First-principles data

| compound | space group | case | theory | result | expt. |
|---|---|---|---|---|---|
| Rb3AmO4 | P2/c | - | r2SCAN meta-GGA | avg. Bader vol. (Rb) 25.7 Å³; avg. Bader vol. (Am) 15.5 Å³; avg. Bader vol. (O) 16.4 Å³ | - |
| stannite copper zinc germanium selenide | I-42m | - | r2SCAN+rVV10 | ΔHf -0.42 eV/atom | - |
| Bi2Sr2O2S3 | C2/m | Sr antisite on the Bi site | HSE06 hybrid DFT | E(0/-) - E_VBM 0.00 eV; E_CBM - E(0/-) 2.08 eV | - |
| silicon hexaboride | R-3m | - | DFT (PBEsol) | mass per unit volume 2.40 g/cc; ΔE vs. competing phases 88 meV atom⁻¹; DOS at EF 0.31 per eV per atom | SiB6 (orthorhombic, Pnnm): density 2.47 g/cm³ |
| ReAlGe | I4mm | - | r2SCAN+rVV10 | ΔHf -0.27 eV/atom | - |
| SrBaO2 | P4/mmm | hole carriers | HSE06+SOC | thermopower at 900 K for a doping level of 1e+18 cm⁻³ 759 μV/K; thermopower at 900 K for a doping level of 1e+19 cm⁻³ 561 μV/K; thermopower at 900 K for a doping level of 1e+20 cm⁻³ 366 μV/K; thermopower at 900 K for a doping level of 1e+21 cm⁻³ 192 μV/K | - |
| CaMg2Te3 | Cmcm | - | DFT (PBEsol) | electron band mass 0.53 m₀ | - |
| Ag2BaSiSe4 | I-42m | (001) biaxial strain, ε∥ = +1.5%, ε⊥ = 0 | HSE06 hybrid DFT | calculated minimum direct band gap 2.023 eV; strain energy 4.175 meV atom⁻¹; half-trace of the in-plane stress tensor (compression negative) 1.612 GPa | - |
| AlK2P2S7 | C2/m | - | r2SCAN+rVV10 | electric field gradient Vzz at K 0.51 ×10²¹ V/m²; potassium electric field gradient (EFG) asymmetry parameter 0.05; K quadrupolar coupling magnitude 0.738 MHz; highest nuclear quadrupole resonance frequency of potassium 0.369 MHz; electric field gradient Vzz at Al -1.65 ×10²¹ V/m²; aluminum electric field gradient (EFG) asymmetry parameter 0.15 | - |
| rhombohedral perovskite lanthanum aluminate | - | - | vdW-DF3-opt2 | isotropic modulus of rigidity 95.4 GPa; E (polycrystalline average) 245 GPa; Poisson's ratio of a randomly oriented polycrystal 0.287; C11 325 GPa; C12 144 GPa; C13 99.8 GPa | C11 337 GPa (Brillouin scattering and ultrasound), C12 151 GPa (Brillouin scattering and ultrasound), C13 93 GPa (Brillouin scattering and ultrasound) |
| bismuth tantalate | I41/a | - | r2SCAN meta-GGA | ε(0) 38.0 | BiTaO4 (phase not stated): static permittivity 43.5 (ceramic, at microwave frequency) |
| Ga2MgTe3Se | P1 | - | r2SCAN+rVV10 | Te 5p-band center vs. VBM (occupied states) -1.94 eV; 4p orbital population per Se atom (occupied states) 4.7; Se 4p-band center vs. VBM (occupied states) -2.50 eV | - |
| Ca2Pd3Bi2 | C2/m | - | r2SCAN meta-GGA | ΔHf -0.66 eV/atom | - |
| Cu2NiMn3(PO4)6 | P1 | - | r2SCAN+U | hole mass along an axis tilted 15° from [1−10] 4.3 m₀; hole mass along an axis tilted 15° from [01−1] 16 m₀ | - |
| monoclinic titanium monoxide | - | (101)-oriented surface, top layer TiO, then TiO | r2SCAN meta-GGA | vacuum work function 2.71 eV | TiO (phase not stated): work function 4.7 eV (photoemission spectroscopy) |
| C10H7Cu3I2N2S | C2/m | - | r2SCAN+rVV10 | calculated minimum direct band gap 1.60 eV; calculated SOC-corrected band gap 1.49 eV | - |